Experimental results

By experiment, one obtains for GdCo5 (CaCu5 type, P6/mmm, Z = 1) a unit cell volume of 85.28 Å³.

Measurements on PtAl (cubic chiral B20 (FeSi type), P213, 8 atoms per cell, 300 K, powder XRD) yield a unit cell volume of 115.1 Å³.

By experiment, one obtains for Ti (α (hcp), P63/mmc, 2 atoms per cell, XRD) a unit cell volume of 35.28 Å³.

By experiment, one obtains for DyH2ClO2 (P21/m, Z = 2, 140 K, diffraction) a unit cell volume of 142.6 Å³.

Measurements on CaP2O6 (Cc, 72 atoms per cell, 296 K, diffraction) yield a unit cell volume of 941.1 Å³.

By experiment, one obtains for Al3Dy (low-temperature, TiNi3 type, P63/mmc, 16 atoms per cell) a unit cell volume of 306.3 Å³.

By experiment, one obtains for LaCrSb3 (orthorhombic layered LaCrSb3 type, Pbcm, 20 atoms per cell, 300 K, earlier diffraction study) a unit cell volume of 504.7 Å³.

Measurements on LiCrO2 (O3, R-3m, hexagonal axes, Z = 3) yield a unit cell volume of 105.1 Å³.